[r2SCAN+U] BaMn(PO4)ClF (#14): largest sphere-integrated spin magnetisation = 3.33 Bohr magnetons, ΔE (lowest non-altermagnetic order minus lowest altermagnetic order) = -4.6 meV per magnetic atom
[r2SCAN+rVV10] I4/mcm Mo5Si3(100)/Fm-3m CaSe(100) stack (remark: this method failed a lab check: work of separation): ideal work of separation (W_sep) = 1.53 J m-2
[HSE12s] TaNbV2N4 (#25): V/N = 9.5 Å^3/atom
[DFT (PBEsol)] SrPtIn (P213) (remark: without LO-TO splitting): highest phonon wavenumber at q = 0 (without LO–TO splitting) = 183 cm^-1
[r2SCAN+SOC] hardystonite (Ca2ZnSi2O7), holes in the valence band: Seebeck coefficient at 900 K and a carrier concentration of 1e+18 cm⁻³ = 791 μV K⁻¹, Seebeck coefficient at 900 K and a carrier concentration of 1e+19 cm⁻³ = 592 μV K⁻¹, Seebeck coefficient at 900 K and a carrier concentration of 1e+20 cm⁻³ = 394 μV K⁻¹, Seebeck coefficient at 900 K and a carrier concentration of 1e+21 cm⁻³ = 200 μV K⁻¹
[TASK] MgGeO3 ilmenite: calculated electronic band gap = 6.16 eV [lab value: MgGeO3 (Pbca): optical gap = 5.68 eV (polycrystal, 295 K, diffuse reflectance)]
[DFT (r2SCAN)] Mo2FeB2 (#127), (100) face, B termination above Mo: work function Φ = 4.55 eV
[hybrid DFT (HSE06)] Si, (Al_Si + N_Si) complex: total magnetization for charge state q = 0 = 0 Bohr magnetons, total magnetization for charge state q = -1 = 1 Bohr magnetons